- K3FeS4 (space group Fmm2): DFT-PBE density 2.20 g/cm³, cohesive energy 3.25 eV/atom
- potassium borofluoride (KBF4) (space group F-43m): r2SCAN+rVV10 lowest optical vibration at Γ -85 cm⁻¹, highest vibration at Γ, with the longitudinal shift 1160 cm⁻¹
- erbium iron germanide (ErFe4Ge2) (space group Pnnm): DFT (r2SCAN) density 8.57 g/cm³, energy above competing phases 34 meV/atom, states at Fermi level 0.45 per eV per atom
- akimotoite (magnesium metasilicate): PET-OMAD-S (machine-learned potential) shear modulus (Hill average) 124.7 GPa, Young's modulus (Hill average) 308.9 GPa, elastic constant C11 427.2 GPa, elastic constant C12 142.1 GPa, elastic constant C13 76.76 GPa, elastic constant C33 346.5 GPa [experimental value: shear modulus = 130 GPa (Brillouin scattering), C11 = 472 GPa (ilmenite structure, 298 K), C12 = 168 GPa (ilmenite, single crystal), C13 = 70 GPa (ilmenite, single crystal), C33 = 368 GPa (single crystal, Brillouin spectroscopy at room conditions); MgSiO3 (phase not stated): Young's modulus = 90 GPa (ceramic)]
- K2TcOF4 (space group P4/mmm): DFT (r2SCAN) formation energy -2.66 eV/atom
- triiron tetraoxide (Fe3O4) (space group P2_1/m): r2SCAN+U magnetic moment 0.00 μB/atom [experimental value: Fe3O4 (cubic inverse spinel, Fd-3m): saturation moment per atom = 0.5814 μB]
- rock-salt zirconium(IV) carbide (space group Fm-3m), pressurized to 3 GPa: DFT-PBEsol elastic constant C44 158.1 GPa, Poisson's ratio (Hill average) 0.213, longitudinal speed of sound in a polycrystal 8.430 km/s, transverse speed of sound in a polycrystal 5.090 km/s, elastic Debye temperature 720.2 K [experimental value: ZrC (Fm-3m) at ambient pressure: C44 = 159.3 GPa (single crystal, 298 K, carbon-deficient, ZrC0.89 to ZrC0.94), Poisson's ratio = 0.192, longitudinal speed of sound = 8.24 km/s (298 K), Debye temperature = 649 K (calorimetric, per gram-atom basis, average or preferred value, low-temperature heat capacity)]
- fcc lanthanum metal: DFT-PBE (remark: doubtful) mean linear thermal expansion coefficient at 300 K 5.920 10⁻⁶/K, mean Grüneisen parameter at 300 K 0.379 [experimental value: La (P63/mmc): linear thermal expansion coefficient = 4.9 10⁻⁶/K (273 to 373 K), Grüneisen parameter = 1 (approximate)]
- YPd2Cd intermetallic (space group Fm-3m): DFT (r2SCAN) density 9.01 g/cm³, cohesive energy 4.10 eV/atom, states at Fermi level 0.47 per eV per atom
- TaFe2 (space group P63/mmc): r2SCAN with spin-orbit coupling, self-consistent self-consistent anisotropy constant K in r2SCAN 0.56 MJ/m³, self-consistent anisotropy energy per magnetic atom in r2SCAN 0.071 meV
- zinc-blende CdSe (space group F-43m), at 1 GPa: DFT-PBEsol Poisson's ratio (Hill average) 0.381, longitudinal speed of sound in a polycrystal 3.644 km/s, transverse speed of sound in a polycrystal 1.600 km/s, elastic Debye temperature 177.9 K [experimental value: CdSe (P63mc) at ambient pressure: Poisson's ratio = 0.37, longitudinal speed of sound = 3.57 km/s (single crystal, low temperature, resonant Brillouin scattering), transverse speed of sound = 1.622 km/s (polycrystal, 295 K, ultrasonic pulse-echo), Debye temperature = 181 K]
- FeNiPBr, two-dimensional (2D) nanosheet: PET-OMat-S (machine-learned potential) lowest optical phonon at the zone centre (negative if imaginary) 85.36 cm⁻¹
- BaSr4In2Bi intermetallic (space group I4/mcm): r2SCAN+rVV10 largest atomic moment 0.04 μB, magnetisation 0.03 T, size of the spin polarisation at Fermi level 37 %, lead of parallel spins over the best other order 16 meV per magnetic atom
- ThPtSn intermetallic (space group F-43m): DFT (r2SCAN) static dielectric constant 24.4
- ErCo3Si2 (space group Imma): DFT (r2SCAN) density 8.46 g/cm³, energy above competing phases 15 meV/atom, states at Fermi level 0.28 per eV per atom
- Cu2Br3Cl (space group P1): optB86b-vdW density 4.62 g/cm³
- KZnSb (space group P-6m2), +3% biaxial strain in the (0001) plane: PBE0 computed smallest direct gap 1.792 eV
- Zn2AgBS4 (space group P-42m): r2SCANh volume 18.0 Å³/atom
- HfMoO7Te (space group P2_1/c), treated as non-magnetic: DFT (r2SCAN) density 5.60 g/cm³, cohesive energy 5.67 eV/atom
- B2 CdLa, pressurized to 3 GPa: DFT-PBEsol bulk modulus 63 GPa
- trirutile magnesium antimonate: r2SCAN+rVV10 density 6.03 g/cm³, energy above competing phases -138 meV/atom, cohesive energy 4.75 eV/atom [experimental value: density = 5.99 g/cm³ (byströmite, calculated from X-ray cell)]
- PaOs2 intermetallic (space group I-42d): DFT (r2SCAN) density 18.98 g/cm³, energy above competing phases 9 meV/atom, cohesive energy 7.86 eV/atom, states at Fermi level 1.13 per eV per atom
- rubidium manganese vanadium bromide (Rb2MnVBr6) (space group P2_1/c): r2SCAN+U+rVV10 holes' least distance to the next band, among the states near their edge 0.00 eV, hole mass in the lightest direction 4.67 mₑ, hole mass in the heaviest direction 4.99 mₑ, holes' distance to the next band at their edge 0.00 eV
- CdSiCTe(11-20) slab (space group R3m), 3.9 Å thick film: WC surface electron affinity 3.92 eV
- sodium magnesium silicide (Na2MgSi) (space group P6_3/mmc), pair: Mg Na: PET-MAD scaled to r2SCAN, in a cluster expansion on structures that the potential relaxed and DFT didn't (remark: or higher) temperature of full disorder by a learned potential's cluster expansion, scaled to DFT 4000 K
- CrSr2GeO6 (space group P4/mmm): r2SCAN+U volume 11.1 Å³/atom
- CmHfTa3C5 (space group P6_3mc): DFT (r2SCAN) density 13.97 g/cm³, energy above competing phases -10 meV/atom, cohesive energy 7.92 eV/atom, states at Fermi level 0.21 per eV per atom
- B1 potassium fluoride: DFT-PBEsol (remark: without LO-TO splitting) highest zone-center phonon 183 cm-1 [experimental value: highest zone-centre phonon = 185.8 cm⁻¹]
- LiB2O3 (space group P-1): DFT (r2SCAN) density 2.14 g/cm³, energy above competing phases 150 meV/atom, cohesive energy 6.01 eV/atom
- copper zinc tin phosphide (CuZnSn3P5) (space group P1): r2SCAN+rVV10 density 4.74 g/cm³, energy above competing phases 9 meV/atom, cohesive energy 3.56 eV/atom
- scandium tantalum nitride (Sc5Ta3N6) (space group R-3m): DFT (r2SCAN) formation energy -1.77 eV/atom
- cesium lithium indium fluoride (Cs2LiInF6) (space group Fm-3m): DFT (r2SCAN) static dielectric constant 12.8